MACE-MPA-0 (machine-learned potential) gives BaMgAu2Zn2 (P-3m1) (remark: without LO-TO splitting) a top zone-centre optical mode of 190 1/cm. PBEsol+U predicts that PtCaGeO6 (No. 163) (remark: without LO-TO splitting) has a top zone-centre optical mode of 663 1/cm. BEEF-vdW gives TaRuCuPt (Pmmm) (remark: without LO-TO splitting) a top zone-centre optical mode of 213 1/cm. In the lab, unstrained MnS2 (pyrite, Pa-3) shows a highest zone-centre phonon of 480 cm⁻¹ (powder, Raman scattering in diamond anvil cell). rVV10 gives MnS2 (No. 166) ((0001) in-plane biaxial strain of +3.6%, no out-of-plane cell relaxation) (remark: without LO-TO splitting) a top zone-centre optical mode of 319 1/cm. As measured, unstrained InP (zinc blende (B3), F-43m) has a highest zone-centre phonon of 306.9 cm⁻¹ (confocal micro-Raman). r2SCAN meta-GGA gives WZ InP (uniaxial strain ε = -0.75% along [1-100]) (remark: without LO-TO splitting) a top zone-centre optical mode of 333 1/cm. DFT (PBEsol) gives Cu3Mg3S4Te2 (No. 156) (pressurized to 2 GPa) (remark: without LO-TO splitting) a top zone-centre optical mode of 418 1/cm. PET-OMAD-S (machine-learned potential) predicts that Ti2MoZrSi4 (No. 6) (remark: without LO-TO splitting) has a top zone-centre optical mode of 435 1/cm. r2SCAN meta-GGA predicts that CoCu2Ba2O2S2 (No. 139) (remark: without LO-TO splitting) has a top zone-centre optical mode of 478 1/cm. PET-OMAD-S (machine-learned potential) predicts that GaAg2Ca (No. 166) (remark: without LO-TO splitting) has a top zone-centre optical mode of 211 1/cm.